{"formula": "ScAlO3 perovskite", "sg": "Pnma", "case": "(121) surface plane", "xc": "DFT (r2SCAN)", "surface energy [J/m^2]": 1.67}
{"formula": "NiCO3", "sg": "R-3c", "case": "+2% uniaxial strain along [1-100]", "expt.": "unstrained NiCO3 (R-3c): volume = 8.98 Å³/atom (diffraction)", "xc": "DFT-PBEsol", "remark": "not the ground state", "V/N [Å3/atom]": 8.8}
{"formula": "CaSnN2", "sg": "I-42d", "xc": "hybrid DFT (HSE06)", "formation energy per atom [eV atom⁻¹]": -0.39}
{"formula": "UIrSi", "sg": "Pnma", "xc": "DFT (r2SCAN)", "U spin moment magnitude (with SOC) [μ_B]": 1.66}
{"formula": "monoclinic intermetallic Ti3TaRh", "sg": "C2/m", "xc": "DFT (r2SCAN)", "average volume of titanium atoms by Bader partitioning [Å³]": 11.9, "average volume of tantalum atoms by Bader partitioning [Å³]": 23.4, "average volume of rhodium atoms by Bader partitioning [Å³]": 21.8}
{"formula": "tetragonal Rb2CuFe(CN)6", "sg": "I4/mmm", "xc": "DFT (r2SCAN)", "μ0M [T]": 0.043}
{"formula": "BaCa2MgSi2O8", "sg": "P-3", "case": "at 300 K", "xc": "DFT (r2SCAN)", "a-axis phonon thermal conductivity κph [W/mK]": 3.2, "κ_lat (b axis) [W/mK]": 3.2, "lattice thermal conductivity along the c axis [W/mK]": 3.7}
{"formula": "tetragonal calcium gallium oxide Ca3Ga2O6", "sg": "I4/mmm", "xc": "DFT-PBEsol", "lowest optical-branch frequency at the BZ center (negative for an imaginary mode) [cm^-1]": 63.23, "ε∞ (isotropic average)": 4.104, "directionally averaged long-wavelength refractive index": 2.026, "extraordinary minus ordinary refractive index": -0.060}
{"formula": "Y4Pd15Sb", "sg": "P4/mmm", "xc": "DFT (r2SCAN)", "Pd–Pd nearest-neighbor distance [Å]": 2.80, "dNN(Pd–Sb) [Å]": 2.80, "dNN(Y–Pd) [Å]": 2.87}
{"formula": "rhombohedral SrCa2TeO6", "sg": "R-3", "case": "neutral strontium antisite on the calcium site (SrCa), 40-atom cell, from the pure elements", "xc": "DFT-PBEsol", "E_form [eV]": 0.08}
{"formula": "Ba3SrNb2O9", "sg": "P63/m", "xc": "DFT (r2SCAN)", "average volume of barium atoms by Bader partitioning [Å³]": 24.6, "average volume of strontium atoms by Bader partitioning [Å³]": 16.3, "average volume of niobium atoms by Bader partitioning [Å³]": 9.1, "average volume of oxygen atoms by Bader partitioning [Å³]": 15.5}
{"formula": "tetragonal Pd4Se(001) on cubic BeS(100)", "xc": "r²SCAN+rVV10", "remark": "this method failed a lab check: work of separation", "interfacial work of separation [J/m^2]": 1.84}